Simulation summary

Crystal; Symmetry; Theory; Remark; Result; experiment
CoMnV2B4; Pmm2, No. 25; r2SCAN meta-GGA; -; volume 8.7 Å³ per atom; -
Ga(SO4)F; C2/m; r2SCAN+rVV10; -; "density 3.61 g/cm³; cohesive energy 4.49 eV/atom"; -
InZr3N4; Pm-3m, No. 221; GGA-PBEsol; -; "shear modulus (Hill average) 114.5 GPa; Young's modulus (Hill average) 294.1 GPa; highest zone-centre vibration of the computed cell 462.6 cm⁻¹; energy of mixing from ZrN and InN in the Fm-3m structure 130.4 meV/atom; Poisson's ratio (Hill average) 0.283; longitudinal speed of sound in a polycrystal 7.055 km/s"; -
SnCdFr2Po4; C2/c, No. 15; r2SCAN+rVV10; -; volume 45.7 Å³ per atom; -
Ti2PbGeO6; P4mm, No. 99; r2SCAN meta-GGA; -; mean electron mass 1.10 electron masses; -
NaSbO2; I-4, No. 82; GGA-PBE; -; net moment 0.00 μB per atom; -
Mg3AsN; Imma, No. 74; r2SCAN meta-GGA; -; net moment 0.00 μB per atom; -
TbBiTe3; R3m; HSE06 hybrid DFT; 4f levels left out; calculated band gap 1.43 eV; -
KAu2; P6/mmm; PET-MAD-S 1.6 (machine-learned potential); -; volume 28.5 Å³ per atom; KAu2 (P63/mmc): volume 22.34 Å³/atom (diffraction)
NbIO6; R-3; r2SCAN meta-GGA; -; net moment 0.00 μB per atom; -
Tl3SrLi2; P6/mmm, No. 191; r2SCAN meta-GGA; -; "density 7.64 g/cm³; energy above competing phases 72 meV/atom; cohesive energy 2.16 eV/atom; states at Fermi level 0.43 per eV per atom"; -
alpha-TiNBr; -; rev-vdW-DF2; -; "density 4.28 g/cm³; energy above competing phases -28 meV/atom"; -
Zn2P2S6; C2/m, No. 12; r2SCAN+D4; -; "density 3.22 g/cm³; energy above competing phases 0 meV/atom"; density 3.18 g/cm³ (monoclinic)
Al2CuIr; P4/mmm, No. 123; r2SCAN meta-GGA; -; "density of states within about 0.2 eV of the Fermi level 0.343 states/eV per atom; mean Fermi velocity 7.290 10⁵ m/s; Drude plasma energy (mean over directions) 6.387 eV; Drude plasma energy (in the basal plane) 6.936 eV; Drude plasma energy (along c) 5.114 eV; resistivity times mean free path, ρλ (mean over directions) 9.910 10⁻¹⁶ Ω m²"; -
TiMnBr4; P-3m1, No. 164; r2SCAN+rVV10; -; calculated least direct gap 0.79 eV; -
ZrBeF6; Fm-3m, No. 225; r2SCAN meta-GGA; -; "density 3.36 g/cm³; energy above competing phases 133 meV/atom; cohesive energy 5.55 eV/atom"; -